Calculations on Nd4MgIr (F-43m) with r²SCAN yield a formation energy from the elements of -0.41 eV atom⁻¹.
With r2SCAN+rVV10, we obtain for CrSiTeO7 (#4) a formation energy from the elements of -1.90 eV atom⁻¹.
Calculations on Ni3Pt5 (#119) with r²SCAN (remark: doubtful) yield a formation energy from the elements of -0.09 eV atom⁻¹.
Calculations on CuY (#63) with r²SCAN yield a formation energy from the elements of -0.23 eV atom⁻¹. In experiments on CuY (Pm-3m), the formation enthalpy is -39 kJ/mol.
Calculations on WInBiO6 (#163) with r²SCAN yield a formation energy from the elements of -1.87 eV atom⁻¹.
Calculations on K2Li4BiAs (Pmm2) with PET-OMat-S (machine-learned potential) yield a formation energy from the elements of -0.52 eV atom⁻¹.
With r2SCAN+D3(BJ), we obtain for Sr3Bi2O4Te2 (R-3m) a formation energy from the elements of -1.80 eV atom⁻¹.
Calculations on NbTl2Br4F2 (#139) with r2SCAN+rVV10 yield a formation energy from the elements of -1.65 eV atom⁻¹.
With r2SCAN+rVV10, we obtain for Bi2InHf (#166) a formation energy from the elements of -0.04 eV atom⁻¹.
Calculations on MgLaBa10 (#139) with r²SCAN yield a formation energy from the elements of 0.08 eV atom⁻¹.
With r²SCAN, we obtain for AgZr8 (#139) a formation energy from the elements of 0.08 eV atom⁻¹.
With r²SCAN, we obtain for CoZr2P (#38) a formation energy from the elements of -0.95 eV atom⁻¹.
Calculations on CoMn2FeN4 (I-4) with r²SCAN yield a formation energy from the elements of -0.28 eV atom⁻¹.
With r2SCAN+rVV10, we obtain for InPbBr2F (#59) a formation energy from the elements of -1.34 eV atom⁻¹.
Calculations on ZnSnAs2 (R3m) with r2SCAN+rVV10 yield a formation energy from the elements of -0.21 eV atom⁻¹. Experiment gives ZnSnAs2 (I-42d) a formation enthalpy of -58.6 kJ/mol.
With PBEsol, we obtain for Cu2Ti (#191) a formation energy from the elements of -0.12 eV atom⁻¹.